First-principles data

We ran HSE06 on LiLaTe2 (P3m1) and found that its calculated minimum direct band gap is 2.767 eV and its directionally averaged hole effective mass (harmonic mean) is 0.486 m_0. When zircon-type yttrium orthovanadate ((100) biaxial strain, ε = -1%) is calculated with HSE06, the calculated minimum direct band gap is 4.599 eV, the total energy per atom referenced to zero strain is 3.064 meV atom⁻¹ and the mean in-plane stress (negative in compression) is -3.522 GPa. Experiment gives unstrained YVO4 (I41/amd) a band gap of 3.5 eV. When GeO6Sr2Ti (Fm-3m, cubic) is calculated with r2SCAN, the calculated minimum direct band gap is 3.167 eV. We ran r²SCAN0+SOC on AsLiO5Zr (C2/c, monoclinic) and found that its calculated minimum direct band gap is 6.922 eV. When S6Se2Sn3Zr (C2/m, monoclinic) is calculated with B3PW91, the calculated minimum direct band gap is 1.588 eV. When Sr2NiPdS4 (C2/m) (on the lattice of Sr2NiPdSe4) is calculated with HSE06, the calculated minimum direct band gap is 1.958 eV. When pyrite-type GeN2 is calculated with GW (G0W0 from PBEsol), the calculated minimum direct band gap is 4.193 eV. When ordered Na0.5Li0.5BC (P-6m2, hexagonal) is calculated with HSE06@PBE, the calculated minimum direct band gap is 1.844 eV. We ran PBEsol on GaInSSe2 (Cc, monoclinic) and found that its calculated minimum direct band gap is 1.471 eV. When the (100) facet of silver zinc phosphate (I-4, tetragonal) (t_film = 10.2 Å) is calculated with SCAN+rVV10, the calculated minimum direct band gap is 2.405 eV. We ran mBJ on POCl3 (Pmn21) (at 4.5 GPa) and found that its calculated minimum direct band gap is 5.864 eV. When magnesium oxide ((110) biaxial strain, ε = +2.4%) is calculated with HSE06, the calculated minimum direct band gap is 6.059 eV. In the lab, unstrained MgO (magnesia, Fm-3m) shows a band gap of 7.8 eV. When Ba3Y4O9 (R3) is calculated with HSE06, the calculated minimum direct band gap is 4.930 eV. As measured, it has a band gap of 5.59 eV (powder, diffuse reflectance). When RbBaHgSb (F-43m) (on the lattice of KBaHgSb) is calculated with HSE06, the calculated minimum direct band gap is 1.606 eV. We ran evGW0@r²SCAN on LaO6SbSr2 (C2/m, monoclinic) and found that its calculated minimum direct band gap is 6.394 eV. We ran r2SCAN on ordered Ge0.25Si0.75 (P-4m2, tetragonal) ((001) biaxial strain, ε = +0.75%) and found that its calculated minimum direct band gap is 0.775 eV. We ran r2SCAN on AlO6Sc2Y (R-3, rhombohedral) and found that its calculated minimum direct band gap is 5.058 eV. When Ag2HgO4 (I41/a, tetragonal) is calculated with GW (G0W0 from r²SCAN), the calculated minimum direct band gap is 1.579 eV. When C4H6N2Te2Ge (Pmmn, orthorhombic) (at p = 3 GPa) is calculated with vdW-DF3-opt1, the calculated minimum direct band gap is 1.930 eV. When digallium pentatelluride (Cmc21, orthorhombic) ([100] axis strained uniaxially by +0.8%) is calculated with evGW@r²SCAN, the calculated minimum direct band gap is 1.584 eV. As measured, Ga2Te5 (I4/m) has a smallest direct gap of 1.36 eV (film, optical absorption corrected for scattering). When ordered Sr0.5Ca0.5Sc2O4 (F-43m, cubic) ((110) biaxial strain, ε = +0.75%) is calculated with HSE06, the calculated minimum direct band gap is 5.733 eV, the total energy per atom referenced to zero strain is 1.130 meV atom⁻¹ and the mean in-plane stress (negative in compression) is 1.765 GPa. We ran SG4 on Ga2SnGeO7 (Cm) (on the lattice of In2SnGeO7) and found that its calculated minimum direct band gap is 0.985 eV. When Mg3CdO4 (R-3m) is calculated with r2SCAN, the calculated minimum direct band gap is 2.999 eV. We ran PBEsol+D3 on InPS3 (Cmc21, orthorhombic) and found that its calculated minimum direct band gap is 0.973 eV. When InAlO3 (R3m) is calculated with HSE06, the calculated minimum direct band gap is 4.159 eV. We ran r²SCAN50 on CoNbSi (F-43m, cubic) (ε = +4.5% along [111], all other strain components zero) and found that its calculated minimum direct band gap is 3.600 eV. When Mo2SSe2Te (P3m1) (+3% biaxial strain in the (0001) plane, other dimensions held) is calculated with HSE03, the calculated minimum direct band gap is 0.543 eV. When Ba2NF (R-3m) (+0.8% biaxial strain in the (0001) plane) is calculated with r2SCAN, the calculated minimum direct band gap is 1.189 eV. When CdTe3Zn2 (P3m1, trigonal) is calculated with SCAN0, the calculated minimum direct band gap is 2.575 eV. When the (101) facet of BaFGaSb (P4/nmm, tetragonal) (t_film = 8.3 Å) is calculated with HSE06, the calculated minimum direct band gap is 1.133 eV. When GaN2Y (P-3m1, trigonal) is calculated with PBEsol, the calculated minimum direct band gap is 0.599 eV. When Hg3Se5TeZn3 (P3m1, trigonal) is calculated with r2SCAN (remark: doubtful: the gap is so narrow that the bands may be crossed or inverted), the calculated minimum direct band gap is 0.114 eV.